First-principles data

GaInP2 (space group P3m1) by r2SCAN meta-GGA -> calculated band gap 1.0 eV; vs experimental value: GaInP2 (phase not stated): band gap 1.8 eV
AgScTe2 (space group R-3m) by HSE06 hybrid DFT -> calculated band gap 1.0 eV
RbCrI3 (space group C2/c) by HSE06 hybrid DFT -> calculated band gap 2.3 eV
W2IrCu (space group Pmm2), on the lattice of W2IrPt by DFT (PBEsol) -> calculated band gap 0.0 eV
MgTi2Rh2Sn2 (space group I-42d) by HSE06 hybrid DFT -> calculated band gap 1.1 eV
2H-vanadium disulfide, on the lattice of TaS2 by PBE+D3(BJ) -> calculated band gap 0.0 eV
cubic boron nitride, +0.5% biaxial strain in the (111) plane by GW (G0W0@PBE) -> calculated band gap 6.0 eV; vs experimental value: unstrained BN (cubic, F-43m): band gap 6.4 eV
Sr2NBr (space group R-3m) by G0W0 with spin-orbit coupling -> calculated band gap 3.2 eV
CaCH (space group C2/m) by DD-r²SCANH -> calculated band gap 3.7 eV
Lu3InTe5 (space group Pm) by r²SCAN+rVV10 -> calculated band gap 0.4 eV
Cs3Sb2Cl9 (cesium antimony chloride) (space group R3m) by an optimally tuned hybrid with spin-orbit coupling -> calculated band gap 4.5 eV; vs experimental value: Cs3Sb2Cl9 (P-3m1): optical gap 3.09 eV (powder)
rocksalt potassium hydride by GW (G0W0@PBE) -> calculated band gap 6.1 eV
InGa3Al2N6 (space group P3m1), +2.4% biaxial strain in the (0001) plane, other dimensions held by WC -> calculated band gap 0.9 eV
orthorhombic calcium bromide by DD-r²SCANH with spin-orbit coupling -> calculated band gap 7.4 eV
AuScO2 (space group R-3m) by G0W0 with spin-orbit coupling -> calculated band gap 3.2 eV
Ir2NiSi6 (space group I4/mmm), (100)-oriented surface, 3.9 Å film by DFT (PBEsol) -> calculated band gap 0.0 eV
hexagonal zinc sulphide, +1% biaxial strain in the (0001) plane by HSE06 hybrid DFT -> calculated band gap 3.5 eV; vs experimental value: unstrained ZnS (2H, P63mc): band gap 3.91 eV (2 K, gap at Gamma)
InB3N4 (space group P-43m), +1.5% biaxial strain in the (001) plane by r2SCAN meta-GGA -> calculated band gap 3.6 eV
Rb2SnO3 (rubidium stannate) (space group Cmcm) by r²SCANh -> calculated band gap 3.9 eV
TlInI2 (space group R-3m) by r²SCAN+rVV10 -> calculated band gap 1.7 eV
LaTaO4 (lanthanum tantalate) (space group C2/c) by r2SCAN meta-GGA -> calculated band gap 4.6 eV
La2GeI2 (space group R-3m) by HSE06 hybrid DFT -> calculated band gap 0.7 eV
SiO2 (silicon dioxide) (space group Cc), at 3 GPa by HSE06@PBE -> calculated band gap 7.8 eV; vs experimental value: SiO2 (quartz, P3121) at ambient pressure: band gap 9.0 eV (approximate)
CoNiSi4 (space group P4/mmm), -0.8% uniaxial strain along [100] by DFT (PBEsol) -> calculated band gap 0.0 eV
otavite (CdCO3) (space group R-3c), +0.75% uniaxial strain along [0001] by HSE06 hybrid DFT -> calculated band gap 4.8 eV
Li2Al2SeSCl4 (space group Cc) by HSE06 hybrid DFT -> calculated band gap 5.3 eV
Ca2ScNbO6 (space group C2/m) by G0W0 with spin-orbit coupling -> calculated band gap 5.2 eV
Sr2TiPbO6 (space group I4/m) by r2SCAN meta-GGA -> calculated band gap 2.1 eV
BaGe2P2 (space group P42mc) by DFT (PBE) -> calculated band gap 0.6 eV
GaTeI (space group Pmn21) by HSE06 hybrid DFT -> calculated band gap 2.3 eV
Li4MnGaAs3 (space group Pmmn) by r²SCAN+rVV10 -> calculated band gap 0.8 eV
cubic CsSrCl3 (space group Pm-3m) by r²SCAN+rVV10 -> calculated band gap 5.7 eV